Computed values

r2SCAN+U predicts that Ca₂FeTeO₆ (space group P1̄) has a shear modulus of 51.6 GPa, a Young's modulus of 138 GPa, a Poisson ratio of 0.33, a density of 4.93 g/cm³, a hydrostatic bulk modulus of 133 GPa and a universal anisotropy index of 0.90.

r2SCAN gives YPt₂Sn₂ (space group P4/nmm) a mean Bader basin volume (Y) of 17.3 Å³, a mean Bader basin volume (Pt) of 25.9 Å³ and a mean Bader basin volume (Sn) of 19.8 Å³.

HSE06 gives Ba₂Cu₃O₅ (space group Cmmm) a theoretical band gap of 2.38 eV.

r2SCAN+rVV10 predicts that manganese triiodide (space group P6₃/mcm) (spins up-up-down-down) has a largest spin moment on one atom of 4.041 μB and an energy relative to the parallel start of 55.88 meV per Mn atom.

r2SCAN+U gives dysprosium chromite (space group Pnma) (remark: 4f levels left out) a theoretical least direct gap of 3.05 eV. As measured, it has an optical gap of 3.28 eV (from a Tauc plot for a direct gap, at an unstated temperature, by diffuse reflectance, on a powder).

r2SCAN+U shifted to the HSE06 gap predicts that FeP₄O₁₂ (space group Pnma) has a refractive index at long wavelengths of 1.67, an electronic permittivity of 2.80, a refractive index at 589 nm of 1.72, a birefringence at long wavelengths of 0.175, a birefringence at 589 nm of 0.241 and an onset of direct absorption at 1 per μm of 2.87 eV.

r2SCAN gives MgMnGe (space group P4/nmm) a mean linear thermal expansion at 300 K of 16.4 ppm/K, a mean linear thermal expansion from 300 to 1000 K of 17.1 ppm/K, a fully quasi harmonic thermal expansion at 300 K of 17.7 ppm/K, an electrons part of thermal expansion of -0.1 ppm/K, a mean Gruneisen parameter at 300 K of 1.45 and a thermal pressure at 300 K of 3.2 MPa/K.

r2SCAN+D4 predicts that the point defect V_Br⁰ (site 2 of 3) in Li₃LuBr₆ (space group C2) (30-atom cell) has a net spin moment of the cell of 1 μB and a largest spin moment on one atom of 0.168 μB.

phonons alone in r2SCAN, at 300 K predicts that Sc₆OsBi₂ (space group P6̄2m) has a mean free path of electrons at 300 K in r2SCAN of 1.3 nm.

PBEsol+DMFT gives Sn2NbTe6 (space group C2/m) a largest lasting moment of a d shell in the paramagnet of 0.150 μB, a largest instantaneous moment of a d shell of 1.771 μB and a mass enhancement of the quasiparticles of 1.048.

r2SCAN gives Ba₂CaMg₃ (space group P4/mmm) a permittivity at 633 nm (ε1) of -3.6 and a permittivity at 633 nm (ε2) of 12.

r2SCAN+U+rVV10 predicts that FeGe₂F₆ (space group C2/c) has an elastic constant (C46) of -10.4 GPa.

r2SCAN predicts that Hf₅NbC₆ (space group C2/m) has a net magnetic moment of 0.00 μB per atom.

r2SCAN shifted to the HSE06 gap predicts that LaAgMo2O8 (space group I-4) has an onset of direct absorption at 1 per μm of 4.07 eV, a theoretical onset above band gap of 0.06 eV, an onset of direct absorption at 10 per μm of 4.39 eV, a direct absorption at 589 nm of 0.00 per μm and an efficiency of an ideal solar cell 0.5 μm thick by direct absorption of 0.0 %.

r2SCAN gives Ti7Sn3H2 (space group Cmmm) a density of 6.28 g/cm³, an energy above competing phases of 4 meV/atom, a cohesive energy of 4.37 eV/atom and a states at Fermi level of 0.51 per eV per atom.

r2SCAN predicts that Ca₃Si₄P₆ (space group P2₁/m) has a formation energy of -0.72 eV per atom.

r2SCAN gives SmPd₂Ge₂ (space group I4/mmm) a states at the Fermi level of 0.47 per eV per atom.

r2SCAN+rVV10 gives Na₂BaNpBr₈ (space group P2/m) an electron density of states mass of 21 m_e, an effective density of conduction states at 300 K of 2.4e+21 per cm³, a distance to the next conduction band of its spin of 0.03 eV, a hole mass of 1.4 m_e, a hole density of states mass of 4.0 m_e and an effective density of valence states at 300 K of 2e+20 per cm³.

r2SCAN+U predicts that BiCu₃O₄ (space group Pm3̄n) has a field gradient Vzz (Bi) of 0.00 ×10²¹ V/m², a field gradient Vzz (Cu) of 3.42 ×10²¹ V/m², a field gradient's asymmetry (Cu) of 0.00, a quadrupole coupling size (Cu) of 18.2 MHz, a highest NQR line (Cu) of 9.10 MHz and a field gradient Vzz (O) of -2.72 ×10²¹ V/m².

r2SCAN gives AgZr6N4 (space group Cmcm) a formation energy of -1.43 eV per atom.

r2SCAN+rVV10 predicts that Hf₃GeO₈ (space group I4̄2m) has a shear modulus of 61 GPa and a Young's modulus of 167 GPa.

PBEsol predicts that CoSnF₆(101̄0) (space group R3̄) (7.6 Å film) has a surface electron affinity of 6.38 eV.

r2SCAN predicts that Ca₄Nb₂O₉ (space group P2₁/c) has a volume of 12.8 Å³ per atom.

r2SCAN gives Sr5V3O12(O2) (space group P63/m) a nearest neighbours (O–O) of 1.32 Å, a nearest neighbours (V–O) of 1.70 Å and a nearest neighbours (Sr–O) of 2.49 Å.

r2SCAN+rVV10 with HSE06 band edges gives LiTa₃O₈(110) [C2/c]/GeTe(112̄0) [R3m] a valence offset (film less substrate) of -4.06 eV.

LDA gives Zn₃InGaSe₆ (space group R3m) (remark: doubtful: the cells may differ in a second way, such as a distortion that only some of them made, so their differences needn't come from the stated change) a formation energy of -0.51 eV per atom.

LDA predicts that SbSeCl (space group P2₁/m) has a theoretical band gap of 0.65 eV.

r2SCAN gives RbNa₂Pd₃P₂ (space group R3̄m) a net magnetic moment of 0.00 μB per atom.

r2SCAN+rVV10 predicts that ZnN₂F₂ (space group P3̄m1) has a formation energy of -1.51 eV per atom.

r2SCAN+U gives α-nickel molybdate a mean phonon frequency (Ni) of 226 cm-1, a mean phonon frequency (Mo) of 291 cm-1 and a mean phonon frequency (O) of 457 cm-1.

r2SCAN gives Ta₂Ru₃Sn₂ (space group R3m) a bulk modulus of 215 GPa.

HSE06 gives In4Te3 (space group Pnnm) a theoretical band gap of 0.48 eV. Experimentally, it has a band gap of 0.48 eV (In4Se3 type, orthorhombic, direct).